* magnesium tantalum hydride (MgTa$_3$H$_6$) [P-3m1]: r2SCAN meta-GGA crystallographic density D$_x$ 10.74 g/cc, E$_{hull}$ (compound itself excluded from the hull) 18 meV per atom, cohesive energy 4.15 eV/atom, DOS at the Fermi level 0.37 per eV per atom
* Ga$_{15}$AlO$_{16}$(OH)$_{16}$ [Pm]: r2SCAN meta-GGA calculated E$_{gap}$ 4.4 eV
* BeCN$_2$ [Pc]: r2SCAN meta-GGA smallest principal value of the conduction-band effective mass tensor 0.30 m₀, electron effective mass in the heaviest direction 18.93 m₀, electron effective mass for density of states calculations 1.63 m₀, vertical energy gap from the conduction band edge to the next band up 4.88 eV, minimum energy separation to the next conduction band for states near the CBM 4.16 eV, hole effective mass in the lightest direction 0.43 m₀
* ScPO$_4$ [I4$_1$/amd], lattice parameters set to YPO$_4$ values: mBJ calculated E$_{gap}$ 5.0 eV; vs observed: unstrained ScPO4 (I41/amd): optical gap 7.5 eV (powder, exciton peak in VUV luminescence excitation spectrum)
* ZrSiO$_4$, (001) slab, approx. thickness 8 Å, S instead of the outermost O: DFT-LDA ionization energy 6.1 eV
* ScGeSbTe$_4$ [R3m], (0001) plane strained biaxially by +2%, remaining dimensions unchanged: r²SCAN+rVV10 calculated smallest direct gap 0.336 eV
* antifluorite K$_2$S, external pressure of 1.5 GPa: GGA-PBEsol (remark: without LO-TO splitting) highest-frequency Γ mode without LO–TO splitting 191 1/cm
* Rh2TeBr5 [C2/m]: r²SCAN+D4 net magnetic moment μ 0.0 Bohr magnetons per atom
* silver aluminum tin telluride (AgAlSnTe$_4$) [I-4]: HSE06 hybrid DFT calculated direct band gap 1.31 eV
* Pd-Pt-Zn compound Pd$_8$Pt$_{11}$Zn$_5$ [P4/mmm]: r2SCAN meta-GGA E$_{hull}$ (compound itself excluded from the hull) 16 meV per atom, DOS at the Fermi level 0.83 per eV per atom
* Fe4Ir4B [P4/mmm]: r2SCAN meta-GGA crystallographic density D$_x$ 14.53 g/cc, E$_{hull}$ (compound itself excluded from the hull) 124 meV per atom, cohesive energy 6.02 eV/atom, DOS at the Fermi level 0.48 per eV per atom
* KNb$_2$(CN)$_6$ [Amm2]: r2SCAN meta-GGA crystallographic density D$_x$ 1.71 g/cc, cohesive energy 5.74 eV/atom
* HfSe3 [P21/m]: HSE06+D3 atomic volume 22 A^3/atom
* barium magnesium antimonide (BaMg$_2$Sb$_2$) [I4/mmm]: r2SCAN meta-GGA total (electronic + ionic) dielectric constant 27
* GaPO4 [Cmcm]: GGA-PBE crystallographic density D$_x$ 4.22 g/cc, E$_{hull}$ (compound itself excluded from the hull) 78 meV per atom, cohesive energy 5.13 eV/atom; vs observed: GaPO4 (P3121): density 3570 kg/m³
* Ba–O complex in GaN: VASP (PBE+U) defect level above the VBM 0.7840 eV, energy of the luminescence band 2.05 eV, coefficient of radiative electron capture 1.10 10⁻¹³ cm³/s
* lithium beryllium antimonide (LiBeSb) [F-43m]: HSE06 hybrid DFT total (electronic + ionic) dielectric constant 14
* ordered AlAs$_{0.5}$P$_{0.5}$ [P-4m2]: PET-OMAD-S (machine-learned potential) polycrystalline shear modulus in the Voigt-Reuss-Hill approximation 38.55 GPa, aggregate Young's modulus Y (VRH) 98.92 GPa, Γ-point frequency of the computational cell's topmost phonon branch 409.0 1/cm, ΔH$_{mix}$ relative to AlAs (F-43m) and AlP (F-43m) 5.138 meV per atom, ν$_H$ 0.283, v$_L$ (polycrystal) 6.442 km s⁻¹
* thallium gadolinium selenide (TlGdSe$_2$) [R-3m]: r2SCAN meta-GGA crystallographic density D$_x$ 7.25 g/cc, cohesive energy 4.37 eV/atom; vs observed: TlGdSe2 (monoclinic): density 7.13 g/cm³ (X-ray)
* calcium manganese arsenide (CaMn$_2$As$_2$) [P-3m1]: r²SCAN+rVV10 maximum on-site magnetic moment 4.02 μB, saturation magnetisation μ_0M_s 0.00 T, min(E$_{non}$-FM) − E$_{FM}$ -342 meV per magnetic atom
* CdVO$_3$Cl [Pnma]: HSE06 hybrid DFT calculated direct band gap 4.20 eV
* Sr3HfTi2O9 [P-3m1], -1.5% biaxial strain in the (0001) plane: GGA-PBEsol mean clamped-ion dielectric constant 5.559, orientationally averaged refractive index in the long-wavelength limit 2.358, optical birefringence (extraordinary minus ordinary) 0.012
* rhombohedral BaTiO$_3$, (0001) plane strained biaxially by +1.5%, remaining dimensions unchanged: GW (G0W0@LDA) calculated E$_{gap}$ 4.2 eV; vs observed: BaTiO3 (P4mm): band gap 3.2 eV (undoped)
* Li-Mg-Pd-Sn compound LiMgPdSn [F-43m]: GGA-PBEsol (remark: without LO-TO splitting) highest-frequency Γ mode without LO–TO splitting 351 1/cm
* terbium copper oxide (Tb$_2$CuO$_4$) [I4/mmm]: r2SCAN meta-GGA crystallographic density D$_x$ 8.51 g/cc, E$_{hull}$ (compound itself excluded from the hull) 9 meV per atom
* strontium zirconium vanadium oxide (SrZrV$_2$O$_8$) [C2/m]: r²SCAN+rVV10 atomic volume 15 A^3/atom
* nickel beryllium phosphide (Ni$_4$Be$_3$P) [Im-3m]: r2SCAN meta-GGA crystallographic density D$_x$ 6.62 g/cc, E$_{hull}$ (compound itself excluded from the hull) 42 meV per atom, cohesive energy 4.60 eV/atom, DOS at the Fermi level 0.46 per eV per atom
* LiCa4C6N3 [R3m]: r2SCAN meta-GGA crystallographic density D$_x$ 2.56 g/cc, cohesive energy 5.60 eV/atom
* 1T'-MoTe$_2$, two-dimensional structure, 2-layer stack: DFT-LDA cleavage energy E$_{cl}$ 0.3 J/m2
* Ce$_2$CdN$_2$Se$_2$ [P4$_2$/nmc]: r²SCAN+rVV10 atomic volume 21 A^3/atom
* BPSe$_4$ [I-4]: DFT-LDA (remark: without LO-TO splitting) highest-frequency Γ mode without LO–TO splitting 614 1/cm
* calcium palladium titanium oxide (Ca$_2$PdTiO$_6$) [P2$_1$/m]: r2SCAN meta-GGA formation energy per atom -2.6 eV/atom